Calculated properties

With r2SCAN, we obtain for BaSi4O9 in P-6c2 a V/N of 12.3 Å3/atom.

With r2SCAN, we obtain for CoAu8 in I4/mmm (remark: not the ground state) a V/N of 17.0 Å3/atom.

Calculations on BaKP in F-43m with r2SCAN yield a V/N of 37.1 Å3/atom.

With PBE, we obtain for cubic perovskite calcium titanate a V/N of 11.7 Å3/atom. Measurements on CaTiO3 (Pnma) find a volume of 11.17 Å³/atom (298 K, diffraction).

With rev-vdW-DF2, we obtain for S3Sb4 in R-3m a V/N of 26.3 Å3/atom.

Calculations on FeGdKO3 in Cmcm with r2SCAN+U yield a V/N of 17.3 Å3/atom.

Calculations on Ba4N2FI in R-3m with r2SCAN-L yield a V/N of 27.0 Å3/atom.

With HSE12, we obtain for CaGa4La in F-43m a V/N of 21.3 Å3/atom.

Calculations on CN2VZr2 in Imm2 with r2SCAN yield a V/N of 11.3 Å3/atom.

With MACE-MPA-0 (machine-learned potential), we obtain for AsCaMgPSr in Cmc21 a V/N of 25.8 Å3/atom.

Calculations on La2MnCo3P4 in P-4m2 with HSE06 yield a V/N of 14.8 Å3/atom.

With WC, we obtain for AlGa2P3 in I-4m2 (biaxial ε∥ = -0.75%, (001) plane) a V/N of 20.4 Å3/atom.

With r2SCAN, we obtain for K3Na3Nb8O35P5 in R32 a V/N of 13.2 Å3/atom. In experiments on it, the volume is 12.97 Å³/atom (diffraction).

Calculations on S2Sb2Se in Cm (spin polarisation off) with HSE06+D3 yield a V/N of 24.2 Å3/atom.

Calculations on antimony tetroxide (SbO2) in Pna21 with PET-OMATPES (a learned potential that was trained on r2SCAN), at its own relaxed structure and not DFT's yield a V/N of 13.0 Å3/atom. In experiments on SbO2 (Pna21), the volume is 12.81 Å³/atom (diffraction).

With MACE-MPA-0 (machine-learned potential), we obtain for Au6Pt5 in Immm (remark: doubtful: it relaxed to a cell whose proportions differ from the given one's by over 8%) a V/N of 17.7 Å3/atom.